compound, symmetry, system, experiment, theory, remark, highest zone-center phonon frequency [cm-1]
NaReF6, Fm-3m, -, -, DFT-PBEsol, without LO-TO splitting, 691
orthorhombic B₄V₃, Immm, uniaxial strain ε = -1% along [100], -, PET-OMat-S (machine-learned potential), without LO-TO splitting, 886
tetragonal Mg₂O₄Si, I4̄2d, -, Mg2O4Si (Fd-3m): highest zone-centre phonon 834 cm⁻¹ (Raman), DFT-r2SCAN, without LO-TO splitting, 948
In3AsSb2, Imm2, -, -, DFT-r2SCAN, without LO-TO splitting, 209
tetragonal BrLaSe, P4/nmm, -, -, HSE06+D3, without LO-TO splitting, 192
Hf2SnS6, P-3m1, -, -, HSE06+D3, without LO-TO splitting, 372
tetragonal PdTa₂, I4/mmm, -, -, AM05, without LO-TO splitting, 174
tetragonal Al₅Ru₃, P4mm, -, -, PET-OMat-S (machine-learned potential), without LO-TO splitting, 383
tetragonal Np, P4/nmm, +2% isotropic strain within the (001) plane, -, DFT-r2SCAN, without LO-TO splitting, 134
Ti3Ge, I-4, -, -, DFT-r2SCAN, without LO-TO splitting, 309
hexagonal FLaSe, P6₃/mmc, +1% isotropic strain within the (0001) plane, -, DFT-PBEsol, without LO-TO splitting, 289